DFT results

## Zn₃SeTe₂ (I-4m2)
HSE06 results
theoretical band-gap energy: 2.11 eV

## rhodium oxyhydroxide (P2₁2₁2₁)
r2SCAN+rVV10 results
theoretical band-gap energy: 1.38 eV

## Fe₄Th₃Si₄ (I4/mmm)
r2SCAN results
theoretical band-gap energy: 0.00 eV

## BiAgLi₂ (F-43m)
HSE06 results
theoretical band-gap energy: 0.00 eV

## sodium manganese trifluoride (Pnma)
r2SCAN+U+rVV10 results
theoretical band-gap energy: 3.81 eV

## HgCu₂SiSe₄ (Pmn2₁)
HSE06 results
theoretical band-gap energy: 1.05 eV

## RbAsH2 (Pc), start: r²SCAN
GW (G0W0@r2SCAN) results
theoretical band-gap energy: 3.77 eV

## AuSbI₂Br₂ (C2)
HSE06 results
theoretical band-gap energy: 2.41 eV

## Cd₃Se₂Br₂ (P-4m2)
HSE06 results
theoretical band-gap energy: 2.26 eV

## MoVSSeTe₂ (P3m1), under 0.5 GPa
WC results
theoretical band-gap energy: 0.00 eV

## L12 scandium trialuminide, -4.5% biaxial strain parallel to (110), zero out-of-plane strain
revPBE results
theoretical band-gap energy: 0.00 eV

## SnZrBa₂O₆ (P4/mmm), [001] axis strained uniaxially by -1%
PBEsol results
theoretical band-gap energy: 2.37 eV
observed: unstrained BaZr0.5Sn0.5O3 (alloy, Pm-3m): band gap 4.2 eV (UV-vis diffuse reflectance at room temperature)

## Cr₂Li₃SiF₁₂ (Fddd)
r2SCAN+U results
theoretical band-gap energy: 1.39 eV

## SrLiAs (P-6m2)
HSE06 results
theoretical band-gap energy: 1.21 eV

## cubic sodium sulfide
HSE06 results
theoretical band-gap energy: 3.57 eV

## AlB2-type niobium diboride (P6/mmm), [0001] axis strained uniaxially by +0.5%
LDA results
theoretical band-gap energy: 0.00 eV
observed: unstrained NbB2 (AlB2 type, P6/mmm): band gap 0 eV (a metal, no gap)

## ordered Si₀.₅Sn₀.₅ (P6₃mc), +1.5% (0001) biaxial strain
TASK results
theoretical band-gap energy: 0.57 eV

## PdNaPCl₆ (P1)
evGW0 results
theoretical band-gap energy: 4.68 eV

## lithium dihydrogen phosphate (P4₂cm)
r2SCAN+D4 results
theoretical band-gap energy: 6.00 eV

## zincblende cadmium selenide
GW (G0W0@PBE) results
theoretical band-gap energy: 1.29 eV
observed: band gap 1.7 eV (sphalerite, 300 K, direct)

## CuSr₂O₂F₂ (Cmce)
r2SCAN results
theoretical band-gap energy: 0.56 eV

## BaLiSF (P4/nmm)
evGW0 results
theoretical band-gap energy: 6.00 eV

## Zn₅La (P6/mmm)
PBEsol+D3(BJ) results
theoretical band-gap energy: 0.00 eV

## Nb₂TiZrN₄ (I-4m2)
SCAN results
theoretical band-gap energy: 0.00 eV

## AuNa₂P (Cmcm)
HSE06 results
theoretical band-gap energy: 0.76 eV

## Na2PdTe2 (Cmc21)
HSE06 results
theoretical band-gap energy: 1.09 eV

## aluminum tetraoxycarbide (I-4)
HSE06 results
theoretical band-gap energy: 4.53 eV

## Si4OCl4 (P2/m)
HSE06 results
theoretical band-gap energy: 2.09 eV

## Ni₄ThCa (P6/mmm)
r2SCAN results
theoretical band-gap energy: 0.00 eV

## NaNbS2 (P63/mmc)
HSE06 results
theoretical band-gap energy: 1.12 eV

## NiGeS (R3)
HSE06 results
theoretical band-gap energy: 0.42 eV

## SrMg2Sb2 (P-3m1)
r2SCAN results
theoretical band-gap energy: 1.36 eV